r²SCAN+rVV10 run on amorphous 79ZnO·21GeO2 (remark: a learned potential made the glass) finished: phonon heat capacity Cv(500 K) in the harmonic approximation = 0.576 J/(g K), phonon heat capacity Cv(600 K) in the harmonic approximation = 0.593 J/(g K)
r²SCAN run on MnCo5Ga4 [P4/mmm] finished: DOS at the Fermi level = 0.35 per eV per atom
HSE06+SOC run on MgHfPd2Bi2 [I-42d], electron carriers finished: maximum power factor divided by relaxation time at room temperature = 9.5 ×10¹⁰ W/(m K² s), maximum power factor divided by relaxation time at 600 K = 29 ×10¹⁰ W/(m K² s), maximum power factor divided by relaxation time at 900 K = 48 ×10¹⁰ W/(m K² s)
r²SCAN with HSE06 band edges run on Sr2ZnPdO5 [Cmc2_1], La at the Sr position (La_Sr), 4a site at x = 0, y = 0.13, z = 0.37, in equilibrium with the competing phases the host would decompose into (remark: further charges may be stable) finished: formation energy (charge +1, Fermi level at VBM) = -1.20 eV
r²SCAN with HSE06 band edges run on Sn3GeO8 [Immm], Ge vacancy (remark: further charges may be stable) finished: E(2+/1+) - E_VBM = 0.55 eV, E_CBM - E(2+/1+) = 2.33 eV, E(1+/0) - E_VBM = 1.24 eV, E_CBM - E(1+/0) = 1.63 eV, E(0/2-) - E_VBM = 1.90 eV, E_CBM - E(0/2-) = 0.97 eV
r²SCAN run on Al8Ta6O27F [P1] finished: shear modulus = 108 GPa, E = 278 GPa, Poisson's ratio = 0.28, mass per unit volume = 6.81 g cm⁻³, bulk modulus −V(∂P/∂V) = 212 GPa, Ranganathan–Ostoja-Starzewski anisotropy index = 0.15
r²SCAN with HSE06 band edges run on InGa3N4 [Cm], N on the In site (N_In), in equilibrium with the competing phases the host would decompose into finished: formation energy with the Fermi level at midgap = 5.75 eV
r²SCAN+D3(BJ) run on HfTi2S6 [P-31m] finished: lowest ω_opt(Γ) (< 0 if imaginary) = 71.86 cm^-1
r²SCAN run on Zr3Ru3Ge2Si [P-62m] finished: unscreened free-carrier plasma energy ħω_p = 3.92 eV, lowest unscreened intraband plasma energy over electric-field directions = 1.87 eV, lowest-energy plasmon = 19.60 eV, solar energy absorption of an opaque layer = 45 %, fraction of daylight transmitted by a 10-nm-thick film = 18 %, spectral width of the indefinite-permittivity range = 0.81 eV
r²SCAN and HSE06 run on AgZn3(CO3)4 [C2] (remark: signs depend on the cell's orientation) finished: piezoelectric constant d14 = -0.3 pC/N, piezoelectric constant d16 = 2.2 pC/N, piezoelectric constant d21 = 0.1 pC/N, piezoelectric constant d22 = -0.8 pC/N, piezoelectric constant d23 = 2.0 pC/N, piezoelectric constant d25 = -0.9 pC/N
r²SCAN run on BaGa2Al2 [I4/mmm] finished: ε1 at 633 nm = 7.8, imaginary part of the relative permittivity at 633 nm = 32
rVV10 run on CsSmCdSe3 [Cmcm] finished: volume = 32.7 Å^3/atom; vs observed: volume 31.66 Å³/atom (153 K, diffraction)